Calculated properties

Q: What does DFT-r2SCAN give for Zn₃Ni (I4/mmm, no. 139)?
A: The cell volume per atom is 12.6 Å³/atom.

Task: estimate the PET-OMat-S (machine-learned potential) result for MoCr7 (I4/mmm).
Answer: cell volume per atom 12.2 Å³/atom

Task: estimate the r2SCAN-L result for InAlPt (P4/nmm, no. 129) (+0.75% uniaxial strain along [100]).
Answer: cell volume per atom 19.7 Å³/atom

Task: estimate the DFT-HSE06 result for Sn₄AgAuPd₂ (P-3m1, no. 164).
Answer: cell volume per atom 21.4 Å³/atom

Q: What does DFT-r2SCAN give for cubic Hf3N4 (I-43d) (+3% uniaxial strain along [110])?
A: The cell volume per atom is 10.9 Å³/atom.
In the lab, unstrained Hf3N4 (I-43d) shows a volume of 10.75 Å³/atom (diffraction).

Q: What does DFT-r2SCAN give for TiZr₅N₂ (Pmmm, no. 47)?
A: The cell volume per atom is 17.4 Å³/atom.

Task: estimate the r2SCAN+rVV10 result for C12H14O4S (P21).
Answer: cell volume per atom 9.3 Å³/atom

Task: estimate the DFT-r2SCAN result for In₄IrLa (Pmma, no. 51).
Answer: cell volume per atom 23.6 Å³/atom

Task: estimate the HSE06+D3 result for Se₃S (C2, no. 5) (C2 order with 0% unlike pairs).
Answer: cell volume per atom 30.8 Å³/atom

Q: What does DFT-HSE06 give for MoMn₂O₆ (P-1, no. 2)?
A: The cell volume per atom is 11.2 Å³/atom.

Q: What does DFT-PBEsol give for Pt₂NiCo₂₁ (Immm, no. 71) (at 3 GPa)?
A: The cell volume per atom is 10.8 Å³/atom.

Task: estimate the r2SCAN+D3(BJ) result for ReTiSSe₃ (P3m1, no. 156).
Answer: cell volume per atom 20.3 Å³/atom